DFT results

Compound; Symmetry; Case; measured; Functional; Remark; Result
tetragonal Cs₅GdO₄; I4̄, No. 82; -; -; DFT-PBE; -; "density 4.07 g/cm³; energy above the lowest-energy combination of other phases 36 meV/atom; cohesive energy 3.57 eV per atom"
Zr2HI6; Amm2; -; -; optB86b-vdW; -; V/N 34.2 Å3/atom
trigonal ordered Ta₁.₅Nb₀.₅C; P3m1, No. 156; keeping the Ta₃VC₂ lattice; -; HSE03; -; calculated band gap E_g 0.00 eV
monoclinic LiAsH₂; C2, No. 5; -; -; DD-r2SCANH with spin-orbit coupling; -; calculated band gap E_g 3.68 eV
triclinic MnFeP₂O₇; P1, No. 1; -; -; r2SCAN+U; -; net spin moment 0.00 μ_B/atom
tetragonal Sr₂ZnAs₂; I4/mmm, No. 139; -; -; rev-vdW-DF2; -; V/N 32.1 Å3/atom
cubic MgO; Fm3̄m, No. 225; under 3 GPa pressure; MgO (Fm-3m) at ambient pressure: volume 9.44 Å³/atom (diffraction); PBE+D3(BJ); -; V/N 9.1 Å3/atom
Cs3Pb2Br7; I4/mmm; -; -; r2SCAN+rVV10; -; "density 4.50 g/cm³; energy above the lowest-energy combination of other phases 31 meV/atom; cohesive energy 3.13 eV per atom"
hexagonal ZrPdP; P6̄2m, No. 189; -; -; DFT-r2SCAN; -; "shear modulus of elasticity 71 GPa; tensile modulus 187 GPa"
VCoB; Pnma; -; -; DFT-PBE; -; calculated band gap E_g 0.00 eV
tetragonal Cs₂HgNiCl₆; I4/mmm, No. 139; -; -; r2SCAN+rVV10; -; calculated band gap E_g 0.62 eV
Li4SbS2I3; P21; -; -; r2SCAN+D4; -; "density 3.88 g/cm³; energy above the lowest-energy combination of other phases 40 meV/atom"
tetragonal SmZn₂Ge₂; I4/mmm, No. 139; -; -; PBEsol, at 300 K with vibrations; -; PBEsol volume at 300 K including vibrational effects 18.74 Å3/atom
trigonal GeSi₅C₆; P3m1, No. 156; keeping the SnSi₅C₆ lattice; -; DFT-PBE; -; hole effective mass m_h* harmonically averaged over directions 0.578 m₀
cubic AcAu; Pm3̄m, No. 221; -; -; DFT-PBEsol; -; "logarithmically averaged phonon energy ħω_log 5.7 meV; London penetration depth λ_L in the clean limit 42 nm; ξ_clean 592 nm; superconducting gap variation over the Fermi surface 17 %; λ⟨ω²⟩ 28 meV²"
rhombohedral CrZr₆I₁₂; R3̄, No. 148; interstitial H (Hᵢ); -; the study of a defect (r2SCAN+rVV10, against HSE06's band edges); -; E_f(defect) at E_F = (E_V + E_C)/2 for the most favorable chemical potentials 0.37 eV
tetragonal CuPtO₂; I4₁22, No. 98; -; -; DFT-r2SCAN; -; "density 10.22 g/cm³; energy above the lowest-energy combination of other phases -31 meV/atom; cohesive energy 4.48 eV per atom"
hexagonal FeCoB; P6₂22, No. 180; -; -; DFT-r2SCAN; -; calculated band gap E_g 0.00 eV
hexagonal LiCl; P6₃mc, No. 186; -; "LiCl (Fm-3m): cohesive energy 682 kJ/mol (heats of formation); LiCl (rock-salt, Fm-3m): density 2.068 g/cm³ (298 K)"; DFT-r2SCAN; -; "density 1.72 g/cm³; energy above the lowest-energy combination of other phases -1028 meV/atom; cohesive energy 3.51 eV per atom"
orthorhombic Mn₂VF₆; Pbcn, No. 60; -; -; DFT-r2SCAN; -; V/N 12.6 Å3/atom
orthorhombic Cs₂HfTe₃; Imma, No. 74; spin-unpolarized; -; DFT-PBE; -; formation energy per atom -1.02 eV per atom
tetragonal CuMgAs; P4/nmm, No. 129; -; -; DFT-HSE06; -; calculated band gap E_g 0.00 eV
monoclinic Ca₂LaOsO₆; Pc, No. 7; -; -; DFT-r2SCAN; -; calculated smallest direct band-gap energy E_g,dir 1.52 eV
InAl2SbAs2; I-4m2; -; -; DFT-PBEsol; doubtful; "average high-frequency dielectric constant 12.72; isotropic average of the lattice thermal conductivity tensor at 300 K 19.93 W/m-K; κ_ph(300 K) perpendicular to the c axis 22.51 W/m-K; phonon thermal conductivity along the c-axis at 300 K 14.75 W/m-K; κ_l,avg (300 K, no isotope scattering) 20.06 W/m-K; direction-averaged n(0) 3.567"
Au; Fm-3m; -2% biaxial strain in the (001) plane; -; EAM (force field); -; "elastic strain energy 3.371 meV/atom; average in-plane stress (tensile positive) -1.700 GPa"
tetragonal YGaN₂; P4̄m2, No. 115; -1% biaxial strain parallel to (001); -; DFT-PBE; -; "hole effective mass m_h* harmonically averaged over directions 1.429 m₀; elastic strain energy 1.338 meV/atom; average in-plane stress (tensile positive) -1.361 GPa"
AlN:Zn; -; -; -; VASP (PBE+U); -; "defect level above the VBM 0.9442 eV; h⁺ capture barrier 0.105 eV"
trigonal LiTl₂IrCl₆; P3̄m1, No. 164; -; -; r2SCAN+rVV10; -; "frequency of the softest optical mode at the Brillouin-zone center 34 1/cm; highest zone-centre phonon wavenumber with the longitudinal-optical (LO) correction 382 1/cm; mean polar phonon frequency 43 1/cm"
tetragonal ThHfO₄; I4₁/a, No. 88; -; -; DFT-HSE06; -; net spin moment 0.00 μ_B/atom
RbTaCl6; C2/c; -; -; r2SCAN+rVV10; -; net spin moment 0.00 μ_B/atom
TiVTe4; P2/m; -; -; DFT-HSE06; -; maximum spin magnetic moment on a single atom 1.780 Bohr magnetons
rhombohedral Cd₃In₂Te₆; R3, No. 146; -; -; DFT-HSE06; -; calculated smallest direct band-gap energy E_g,dir 1.45 eV